Calculations on BaSnN2 (barium tin nitride) (P4/nmm, tetragonal) with hybrid DFT (HSE06) yield a calculated lowest direct band-gap energy E_dir of 1.016 eV.

With DFT (PBEsol), we obtain for InGaS3 (indium gallium sulfide) (P61, hexagonal) a calculated lowest direct band-gap energy E_dir of 2.062 eV. As measured, it has a band gap of 2.73 eV (imaging spectroscopic ellipsometry).

With hybrid DFT (HSE06), we obtain for intermetallic TiRuIrAl (F-43m, cubic) a calculated lowest direct band-gap energy E_dir of 1.027 eV.

With hybrid DFT (HSE06), we obtain for Hf3SnSe8 (P2) (remark: doubtful) a calculated lowest direct band-gap energy E_dir of 0.424 eV.

With HSEsol, we obtain for stannite Cu2HgSnTe4 (strained +0.75% in shear between [110] and [001]) a calculated lowest direct band-gap energy E_dir of 0.281 eV.

With hybrid DFT (HSE06), we obtain for As1 B4 P2 Sb1 (Amm2, orthorhombic) a calculated lowest direct band-gap energy E_dir of 1.419 eV.

Calculations on Al1 Ga1 Li2 S2 Se2 (C2, monoclinic) with hybrid DFT (HSE06) yield a calculated lowest direct band-gap energy E_dir of 3.208 eV.

Calculations on S4 Se4 Ti1 Zr3 (P3m1, trigonal) with M08-SO yield a calculated lowest direct band-gap energy E_dir of 3.255 eV.